According to lab measurements, BaMg2Ge2 (I4/mmm, Z = 2, diffraction) has a volume of the unit cell of 247.1 Å³.
According to lab measurements, Ca4Al6SO16 (Pcc2, Z = 4, 298 K, diffraction) has a volume of the unit cell of 1558 Å³.
In the laboratory, CeZn5 (hexagonal, P6/mmm, Z = 1) shows a volume of the unit cell of 106.1 Å³.
According to lab measurements, LiNdP4O12 (C2/c, 72 atoms per cell, diffraction) has a volume of the unit cell of 914.1 Å³.
In the laboratory, AlP (cubic, F-43m, Z = 4) shows a volume of the unit cell of 160.2 Å³.
In the laboratory, Sc2Co (CuAl2 type, I4/mcm, Z = 4) shows a volume of the unit cell of 228.2 Å³.
In the laboratory, CeB4 (tetragonal, P4/mbm, Z = 4) shows a volume of the unit cell of 212.3 Å³.
In the laboratory, ReO2 (orthorhombic alpha-PbO2-type, Pbcn, 12 atoms per cell, 150 K, synchrotron powder XRD) shows a volume of the unit cell of 124.6 Å³.
In the laboratory, C5H3BF2N2 (C2/m, 52 atoms per cell, 150 K, diffraction) shows a volume of the unit cell of 557.8 Å³.
According to lab measurements, Ag3Ge5P6 (I-43m, Z = 4, diffraction) has a volume of the unit cell of 1100 Å³.
According to lab measurements, YbRh (CsCl type, Pm-3m, 2 atoms per cell, stoichiometric composition) has a volume of the unit cell of 37.49 Å³.
In the laboratory, HgAl2Te4 (I-4, 14 atoms per cell) shows a volume of the unit cell of 435.6 Å³.